Simulation summary

r2SCAN+D4 run on nitryl chloride [Cmc2₁, no. 36] finished: formation energy per atom = -0.17 eV atom⁻¹
VASP (RPBE) run on Rh3Pt/Rh(111), 170 °C finished: d-band centre (εd) = -1.76 eV, minimum energy change for swapping with a second-layer atom = 0.38 eV, C-O bond stretching frequency of CO in the on-top position = 2044 cm-1, temperature of desorption = 435 K, coverage of CO = 0.38 ML
AM05 run on HfZrBSi [P4/mmm], on the lattice of HfZrCSi finished: mean density of states in a window of roughly ±0.2 eV centred on EF = 0.365 states/eV per atom, Fermi-surface average of vF = 7.031 10⁵ m/s
r2SCAN meta-GGA run on YFe₄B₄ (yttrium iron boride) [P4₂/nmc, no. 137] finished: volumetric mass density = 6.53 g cm⁻³, formation energy ΔEcp relative to the most competing phases = 134 meV atom⁻¹, cohesive energy = 5.54 eV atom⁻¹, electronic density of states at the Fermi level N(EF) = 0.55 per eV per atom
r2SCAN meta-GGA run on IrAgIn₄ intermetallic [I4/mcm, no. 140] finished: volumetric mass density = 9.91 g cm⁻³, formation energy ΔEcp relative to the most competing phases = 51 meV atom⁻¹, cohesive energy = 3.41 eV atom⁻¹, electronic density of states at the Fermi level N(EF) = 0.49 per eV per atom
WC run on NaPb3 [Pm-3m] (remark: doubtful) finished: Fermi-surface average of vF = 5.999 10⁵ m/s
DFT (PBE) run on ilmenite CdSnO3 [R-3] finished: volume per atom = 13.5 Å3/atom
DFT-LDA run on antifluorite Na2S [Fm-3m] finished: volume per atom = 21.7 Å3/atom [experiment: volume = 23.39 Å³/atom (diffraction)]